TiTe5 (space group Cmcm, No. 63) / HSE06 / calculated Eg: 0.00 eV
In5NAs3Sb (space group R3m), at 0.5 GPa / HSE06 / calculated Eg: 0.00 eV
Be4CdSe5 (space group P3m1, No. 156) / r2SCAN / calculated Eg: 1.34 eV
RbAg2MnBr6 (space group P1, No. 1) / HSE06 / calculated Eg: 0.00 eV
LiI·2H2O (space group P-1, No. 2) / HSE06 / calculated Eg: 4.99 eV
MgGaSiN3 (space group Cc, No. 9) / PBE0 / calculated Eg: 5.70 eV
LiGaCl4 (space group P21/c) / HSE06 / calculated Eg: 6.06 eV
AlLa (space group Pm-3m, No. 221), at the lattice parameters of MgLa / HSE06 / calculated Eg: 0.00 eV; vs lab value: unstrained AlLa (Cmcm): band gap = 0 eV (a metal, no gap)
ordered In0.5Ga0.5As0.25P0.75 (space group R3m, No. 160), pressurized to 1 GPa / HSE06 / calculated Eg: 0.77 eV
CoAgAl2 (space group I-4m2, No. 119), (100) facet, film thickness 11.0 Å / r²SCAN+rVV10 / calculated Eg: 0.00 eV
InGeTe2 (space group R-3m, No. 166), biaxially strained by +3% in the (0001) plane / rev-vdW-DF2 / calculated Eg: 0.00 eV
Rb2RuCl5 (space group P4/mmm, No. 123) / HSE06 / calculated Eg: 1.34 eV